First-principles data

r²SCAN gives Mg3Y3CuSi2 (P-62m) an elastic constant C33 of 117.9 GPa, an elastic constant C44 of 75.47 GPa, a Poisson's ratio (Hill average) of 0.204, a longitudinal speed of sound in a polycrystal of 6.072 km/s, a transverse speed of sound in a polycrystal of 3.702 km/s and an elastic Debye temperature of 440.0 K.
HSE predicts that AuHf₄Ir (P4/mmm, No. 123) has an elastic constant C33 of 196.0 GPa, an elastic constant C44 of 92.20 GPa, a Poisson's ratio (Hill average) of 0.299, a longitudinal speed of sound in a polycrystal of 3.982 km/s, a transverse speed of sound in a polycrystal of 2.132 km/s and an elastic Debye temperature of 262.6 K.
r²SCAN gives As₂BGa (P4̄m2, No. 115) an elastic constant C33 of 190.7 GPa, an elastic constant C44 of 87.44 GPa, a Poisson's ratio (Hill average) of 0.201, a Vickers hardness (empirical estimate) of 11.08 GPa, a longitudinal speed of sound in a polycrystal of 6.072 km/s and a transverse speed of sound in a polycrystal of 3.714 km/s.
GGA-PBEsol predicts that AlIn₂Ti₃ (P4/mmm, No. 123) has an elastic constant C33 of 154.9 GPa, an elastic constant C44 of 93.10 GPa, a Drude plasma energy (mean over directions) of 3.950 eV, a Drude plasma energy (in the basal plane) of 4.516 eV, a resistivity times mean free path, ρλ (mean over directions) of 10.95 10⁻¹⁶ Ω m² and a resistivity times mean free path, ρλ (in the basal plane) of 8.707 10⁻¹⁶ Ω m².
GGA-PBEsol predicts that Hg2SiS4 (I-4) has an elastic constant C33 of 42.54 GPa, an elastic constant C44 of 21.93 GPa, a Poisson's ratio (Hill average) of 0.267, a longitudinal speed of sound in a polycrystal of 3.259 km/s, a transverse speed of sound in a polycrystal of 1.838 km/s and an elastic Debye temperature of 215.8 K.
GGA-PBEsol predicts that PPdZr (P6̄2m, No. 189) has an elastic constant C33 of 262.5 GPa, an elastic constant C44 of 98.78 GPa, a Poisson's ratio (Hill average) of 0.306, a longitudinal speed of sound in a polycrystal of 5.942 km/s, a transverse speed of sound in a polycrystal of 3.141 km/s and an elastic Debye temperature of 418.4 K.
When Cr2O3 (R-3c) is measured, the C33 is 362 GPa (single crystal) and the C44 is 159 GPa (eskolaite, 298 K). GGA-PBE predicts that eskolaite (Cr₂O₃) has an elastic constant C33 of 324 GPa, an elastic constant C44 of 141 GPa and an elastic constant C66 of 89.3 GPa.
HSE predicts that AuMg₂Pt₉ (P4/mmm, No. 123) has an elastic constant C33 of 284.1 GPa, an elastic constant C44 of 68.49 GPa, a Poisson's ratio (Hill average) of 0.365, a longitudinal speed of sound in a polycrystal of 4.077 km/s, a transverse speed of sound in a polycrystal of 1.879 km/s and an elastic Debye temperature of 254.1 K.
r2SCAN+rVV10 gives orthorhombic SbZn an elastic constant C33 of 105 GPa, an elastic constant C44 of 22.8 GPa and an elastic constant C66 of 38.8 GPa.
r2SCAN+D4 predicts that scheelite GeHfO₄ has an elastic constant C33 of 349 GPa, an elastic constant C44 of 86.3 GPa and an elastic constant C66 of 115 GPa.
DFT-LDA predicts that CdNaP (P4/nmm, No. 129) has an elastic constant C33 of 81.87 GPa, an elastic constant C44 of 19.39 GPa, a Poisson's ratio (Hill average) of 0.295, a longitudinal speed of sound in a polycrystal of 4.142 km/s, a transverse speed of sound in a polycrystal of 2.233 km/s and an elastic Debye temperature of 270.4 K.
Experiment gives Fe2O3 (R-3c) a C33 of 299.2 GPa (single crystal, 298 K, ultrasonic), a C44 of 85.3 GPa (hematite, single crystal, natural crystal, slightly imperfect) and a C66 of 93.5 GPa (hematite, single crystal). GGA-PBE predicts that α-Fe₂O₃ (R3̄c, No. 167) has an elastic constant C33 of 261 GPa, an elastic constant C44 of 60.8 GPa and an elastic constant C66 of 73.1 GPa.
GGA-PBEsol predicts that Rh₄W (I4/mmm, No. 139) has an elastic constant C33 of 471.5 GPa, an elastic constant C44 of 188.7 GPa, a Poisson's ratio (Hill average) of 0.275, a longitudinal speed of sound in a polycrystal of 5.933 km/s, a transverse speed of sound in a polycrystal of 3.308 km/s and an elastic Debye temperature of 455.5 K.
When SZn (F-43m) is measured, the C44 is 45.1 GPa (cubic, single crystal, 298 K, adiabatic). BEEF-vdW gives zinc-blende SZn (F4̄3m, No. 216) an elastic constant C33 of 93.1 GPa, an elastic constant C44 of 45.7 GPa and an elastic constant C66 of 45.7 GPa.
In the lab, C (Fd-3m) shows a C44 of 550 GPa (diamond). revTPSS gives diamond (C) an elastic constant C33 of 1053 GPa, an elastic constant C44 of 565 GPa and an elastic constant C66 of 565 GPa.
Experiment gives Al2O3 (R-3c) a C33 of 502 GPa (sapphire, single crystal), a C44 of 145.4 GPa (corundum, single crystal, 298 K) and a C66 of 170.5 GPa (corundum, single crystal). rev-vdW-DF2 gives alpha-Al2O3 (R-3c) an elastic constant C33 of 464 GPa, an elastic constant C44 of 140 GPa and an elastic constant C66 of 156 GPa.